First-principles data

Task: estimate the r2SCAN+U result for PtMnAsO6 (space group C2/c).
Answer: phonon entropy at 50 K 6.3 J/(mol K), phonon entropy at 100 K 27.9 J/(mol K), phonon entropy at 200 K 85.5 J/(mol K), phonon entropy at 298 K 141.3 J/(mol K), phonon entropy at 600 K 270.9 J/(mol K) and phonon entropy at 1000 K 378.9 J/(mol K)

Q: What does r²SCAN give for BaC2O2N2 (space group R-3c)?
A: The phonon entropy at 50 K is 15.4 J/(mol K), the phonon entropy at 100 K is 42.0 J/(mol K), the phonon entropy at 200 K is 86.1 J/(mol K), the phonon entropy at 298 K is 121.1 J/(mol K), the phonon entropy at 600 K is 203.7 J/(mol K) and the phonon entropy at 1000 K is 279.3 J/(mol K).

Q: What does r2SCAN+rVV10 give for cubic SrCl2?
A: The phonon entropy at 50 K is 12.9 J/(mol K), the phonon entropy at 100 K is 40.8 J/(mol K), the phonon entropy at 200 K is 83.7 J/(mol K), the phonon entropy at 298 K is 111.9 J/(mol K), the phonon entropy at 600 K is 162.9 J/(mol K) and the phonon entropy at 1000 K is 201.0 J/(mol K).
Experimentally, SrCl2 (Fm-3m) has a standard entropy of 115 J/(mol K) (298.15 K, evaluated compilation).

Task: estimate the r²SCAN result for Hf7Ba2O16 (space group R-3).
Answer: phonon entropy at 50 K 38 J/(mol K), phonon entropy at 100 K 138 J/(mol K), phonon entropy at 200 K 345 J/(mol K), phonon entropy at 298 K 522 J/(mol K), phonon entropy at 600 K 902 J/(mol K) and phonon entropy at 1000 K 1208 J/(mol K)

Q: What does r²SCAN give for BiGaPd2Ti2 (space group I-42d)?
A: The phonon entropy at 50 K is 19.8 J/(mol K), the phonon entropy at 100 K is 67.2 J/(mol K), the phonon entropy at 200 K is 147.6 J/(mol K), the phonon entropy at 298 K is 202.2 J/(mol K), the phonon entropy at 600 K is 303.6 J/(mol K) and the phonon entropy at 1000 K is 379.2 J/(mol K).

Task: estimate the r²SCAN result for In2MgN2 (space group R-3m).
Answer: phonon entropy at 50 K 8.5 J/(mol K), phonon entropy at 100 K 32.0 J/(mol K), phonon entropy at 200 K 79.5 J/(mol K), phonon entropy at 298 K 118.0 J/(mol K), phonon entropy at 600 K 196.5 J/(mol K) and phonon entropy at 1000 K 258.0 J/(mol K)

Task: estimate the r2SCAN+rVV10 result for Cs2Pb2O3 (space group I213).
Answer: phonon entropy at 50 K 51.8 J/(mol K), phonon entropy at 100 K 119.0 J/(mol K), phonon entropy at 200 K 211.4 J/(mol K), phonon entropy at 298 K 273.0 J/(mol K), phonon entropy at 600 K 389.2 J/(mol K) and phonon entropy at 1000 K 476.7 J/(mol K)

Q: What does r²SCAN give for Ca2ZnN2 (space group I4/mmm)?
A: The phonon entropy at 50 K is 5.5 J/(mol K), the phonon entropy at 100 K is 27.5 J/(mol K), the phonon entropy at 200 K is 75.5 J/(mol K), the phonon entropy at 298 K is 114.0 J/(mol K), the phonon entropy at 600 K is 192.5 J/(mol K) and the phonon entropy at 1000 K is 254.0 J/(mol K).

Task: estimate the r²SCAN result for RuB (space group P-6m2).
Answer: phonon entropy at 50 K 0.8 J/(mol K), phonon entropy at 100 K 5.2 J/(mol K), phonon entropy at 200 K 18.6 J/(mol K), phonon entropy at 298 K 31.6 J/(mol K), phonon entropy at 600 K 61.0 J/(mol K) and phonon entropy at 1000 K 85.2 J/(mol K)

Task: estimate the r²SCAN result for AlCr2TiC2 (space group P63/mmc).
Answer: phonon entropy at 50 K 1.8 J/(mol K), phonon entropy at 100 K 14.4 J/(mol K), phonon entropy at 200 K 56.4 J/(mol K), phonon entropy at 298 K 95.4 J/(mol K), phonon entropy at 600 K 183.6 J/(mol K) and phonon entropy at 1000 K 256.2 J/(mol K)

Task: estimate the r2SCAN+rVV10 result for CaSr2S3 (space group Immm).
Answer: phonon entropy at 50 K 14.4 J/(mol K), phonon entropy at 100 K 57.6 J/(mol K), phonon entropy at 200 K 136.2 J/(mol K), phonon entropy at 298 K 190.2 J/(mol K), phonon entropy at 600 K 291.0 J/(mol K) and phonon entropy at 1000 K 367.2 J/(mol K)

Task: estimate the r²SCAN result for In3P2O8 (space group I-43d).
Answer: phonon entropy at 50 K 40 J/(mol K), phonon entropy at 100 K 100 J/(mol K), phonon entropy at 200 K 203 J/(mol K), phonon entropy at 298 K 285 J/(mol K), phonon entropy at 600 K 465 J/(mol K) and phonon entropy at 1000 K 618 J/(mol K)

Q: What does r²SCAN give for TiLu2O5 (space group Pnma)?
A: The phonon entropy at 50 K is 11.2 J/(mol K), the phonon entropy at 100 K is 40.8 J/(mol K), the phonon entropy at 200 K is 105.6 J/(mol K), the phonon entropy at 298 K is 160.8 J/(mol K), the phonon entropy at 600 K is 280.8 J/(mol K) and the phonon entropy at 1000 K is 377.6 J/(mol K).

Q: What does r2SCAN+U give for GaFeZnO4 (space group Imma)?
A: The phonon entropy at 50 K is 4.9 J/(mol K), the phonon entropy at 100 K is 25.2 J/(mol K), the phonon entropy at 200 K is 77.0 J/(mol K), the phonon entropy at 298 K is 124.6 J/(mol K), the phonon entropy at 600 K is 229.6 J/(mol K) and the phonon entropy at 1000 K is 315.0 J/(mol K).

Task: estimate the r²SCAN result for CaCu5-type Fe5Y (space group P6/mmm).
Answer: phonon entropy at 50 K 13.8 J/(mol K), phonon entropy at 100 K 57.0 J/(mol K), phonon entropy at 200 K 134.4 J/(mol K), phonon entropy at 298 K 188.4 J/(mol K), phonon entropy at 600 K 289.2 J/(mol K) and phonon entropy at 1000 K 364.8 J/(mol K)

Q: What does r²SCAN give for Al5In3O12 (space group Ia-3d)?
A: The phonon entropy at 50 K is 14 J/(mol K), the phonon entropy at 100 K is 64 J/(mol K), the phonon entropy at 200 K is 194 J/(mol K), the phonon entropy at 298 K is 316 J/(mol K), the phonon entropy at 600 K is 600 J/(mol K) and the phonon entropy at 1000 K is 838 J/(mol K).

Q: What does r2SCAN+U give for MgV4O10 (space group P-1)?
A: The phonon entropy at 50 K is 10 J/(mol K), the phonon entropy at 100 K is 48 J/(mol K), the phonon entropy at 200 K is 152 J/(mol K), the phonon entropy at 298 K is 246 J/(mol K), the phonon entropy at 600 K is 462 J/(mol K) and the phonon entropy at 1000 K is 640 J/(mol K).

Task: estimate the r²SCAN result for Ag2Ba (space group P6/mmm).
Answer: phonon entropy at 50 K 34.5 J/(mol K), phonon entropy at 100 K 75.9 J/(mol K), phonon entropy at 200 K 124.5 J/(mol K), phonon entropy at 298 K 153.6 J/(mol K), phonon entropy at 600 K 205.8 J/(mol K) and phonon entropy at 1000 K 243.9 J/(mol K)

Task: estimate the r2SCAN+rVV10 result for Bi8Se7 (space group P-3m1).
Answer: phonon entropy at 50 K 153 J/(mol K), phonon entropy at 100 K 342 J/(mol K), phonon entropy at 200 K 578 J/(mol K), phonon entropy at 298 K 723 J/(mol K), phonon entropy at 600 K 982 J/(mol K) and phonon entropy at 1000 K 1173 J/(mol K)
Experiment gives it a standard entropy of 814.9 J/(mol K) (powder, 298 K, EMF of concentration cells).

Task: estimate the r²SCAN result for PbTi2C MAX phase.
Answer: phonon entropy at 50 K 9.2 J/(mol K), phonon entropy at 100 K 30.0 J/(mol K), phonon entropy at 200 K 69.2 J/(mol K), phonon entropy at 298 K 100.0 J/(mol K), phonon entropy at 600 K 162.8 J/(mol K) and phonon entropy at 1000 K 212.0 J/(mol K)

Q: What does r²SCAN give for IrTiSi (space group Pnma)?
A: The phonon entropy at 50 K is 6.0 J/(mol K), the phonon entropy at 100 K is 23.4 J/(mol K), the phonon entropy at 200 K is 56.7 J/(mol K), the phonon entropy at 298 K is 81.6 J/(mol K), the phonon entropy at 600 K is 130.5 J/(mol K) and the phonon entropy at 1000 K is 168.0 J/(mol K).

Task: estimate the r2SCAN+U result for CoLa2Ba2Te2O12 (space group R-3).
Answer: phonon entropy at 50 K 38 J/(mol K), phonon entropy at 100 K 125 J/(mol K), phonon entropy at 200 K 296 J/(mol K), phonon entropy at 298 K 433 J/(mol K), phonon entropy at 600 K 724 J/(mol K) and phonon entropy at 1000 K 956 J/(mol K)

Q: What does r2SCAN+U give for VMnSbO6 (space group Pbcn)?
A: The phonon entropy at 50 K is 6.3 J/(mol K), the phonon entropy at 100 K is 29.7 J/(mol K), the phonon entropy at 200 K is 93.6 J/(mol K), the phonon entropy at 298 K is 151.2 J/(mol K), the phonon entropy at 600 K is 282.6 J/(mol K) and the phonon entropy at 1000 K is 390.6 J/(mol K).

Q: What does r2SCAN+rVV10 give for SnGaON (space group Pca21)?
A: The phonon entropy at 50 K is 7.6 J/(mol K), the phonon entropy at 100 K is 25.6 J/(mol K), the phonon entropy at 200 K is 59.6 J/(mol K), the phonon entropy at 298 K is 87.6 J/(mol K), the phonon entropy at 600 K is 147.6 J/(mol K) and the phonon entropy at 1000 K is 196.4 J/(mol K).